## Bi2BrNdO4 [P4/mmm, No. 123], H_{i}, under the most favorable growth conditions for the defect
r²SCAN with HSE06 band edges results
formation energy with Fermi level at valence band top (charge +1): -1.12 eV
formation energy with Fermi level at valence band top (charge 0): 1.01 eV
formation energy with Fermi level at valence band top (charge -1): 3.80 eV

## Cl6InKTl2 [R-3, No. 148]
r²SCAN+rVV10 results
field gradient Vzz (In): -0.019 ×10²¹ V/m²
field gradient's asymmetry (In): 0.00
quadrupole coupling size (In): 0.348 MHz
highest NQR line (In): 0.058 MHz
field gradient Vzz (Cl): 9.93 ×10²¹ V/m²
field gradient's asymmetry (Cl): 0.17

## GeO5Sn3 [P21, No. 4]
r2SCAN meta-GGA results
remark: signs depend on the cell's orientation
piezoelectric stress coefficient (e14): -0.43 C/m²
piezoelectric stress coefficient (e16): 0.14 C/m²
piezoelectric stress coefficient (e21): 0.21 C/m²
piezoelectric stress coefficient (e22): -0.08 C/m²
piezoelectric stress coefficient (e23): 0.11 C/m²
piezoelectric stress coefficient (e25): 0.02 C/m²

## AgGeYb [P-62m, No. 189]
r²SCAN0 results
lattice constant a: 7.045 Å
lattice constant c: 4.155 Å
lab value: a = 7.05, c = 4.14 Å (hexagonal ZrNiAl-type, 300 K, diffraction)

## Ca4Au2SbP [P2/m]
PET-OMat-S (machine-learned potential) results
lowest optical phonon at the zone centre (negative if imaginary): 37.21 cm⁻¹

## ZnAl2O4(110)/AgI(110)
r²SCAN+rVV10 results
work of separation: 0.51 J/m²
shortest distance across: 2.17 Å
interface dipole: 0.54 eV

## ClErS [Pmmn, No. 59]
r²SCAN+rVV10 results
shear modulus: 20.0 GPa
Young's modulus: 49.7 GPa
Poisson ratio: 0.24
density: 5.05 g/cm³
hydrostatic bulk modulus: 24.5 GPa
universal anisotropy index: 3.3

## NbO5Se [P1, No. 1]
r²SCAN and r²SCAN+rVV10 results
remark: signs depend on the cell's orientation
Pockels coefficient (r33): 14.0 pm/V
Pockels coefficient (r53): 12.2 pm/V
Pockels coefficient (r43): 9.56 pm/V
Pockels coefficient (r22): 9.38 pm/V
Pockels coefficient (r32): 8.41 pm/V
Pockels coefficient (r31): 8.02 pm/V

## Ga5La3NbO14 [C2, No. 5]
HSE06 hybrid DFT results
sizes of the largest moments within atomic spheres (Nb): 0.45 μB

## Na(110) on ZrO2(210) (polar orthorhombic hafnia structure)
r²SCAN+rVV10 with HSE06 band edges results
electron barrier: 0.78 eV

## Y2Pd3Pt3 [Pmmm]
r2SCAN meta-GGA results
reflectance (450 nm): 59 %
reflectance (550 nm): 55 %
reflectance (633 nm): 49 %
reflectance (650 nm): 48 %

## As2S3 (arsenic(III) sulfide) [Pnma, No. 62]
PET-OMat-S+D3(BJ) (machine-learned potential) results
lowest optical phonon at the zone centre (negative if imaginary): 15.43 cm⁻¹